Simulation summary

Cs2Pd2NpTe4 in No. 12 was studied in DFT-HSE06, where its calculated bandgap energy equals 0.00 eV. Within DD-r²SCANH with spin-orbit coupling, TeO3 in R-3c is found to have a calculated bandgap energy of 3.74 eV. In experiments on TeO3 (R-3c), the band gap is 3.25 eV (VF3-type rhombohedral (phase I, beta-TeO3), powder). Within DFT-HSE06, CuAlTeSe in No. 9 is found to have a calculated bandgap energy of 2.17 eV. Within DFT-HSE06, InGaTe2 in No. 15 is found to have a calculated bandgap energy of 0.95 eV. KCrOsO6 in P312 was studied in DFT-HSE06, where its calculated bandgap energy equals 1.22 eV. ferrous pyrophosphate in No. 2 was studied in DFT-HSE06, where its calculated bandgap energy equals 4.21 eV. Within WC, B19 TiPt in No. 51 is found to have a calculated bandgap energy of 0.00 eV. A disordered solid solution of Al3.75Co0.25C3 in No. 166 was studied in DFT-HSE06, where its calculated bandgap energy equals 0.91 eV.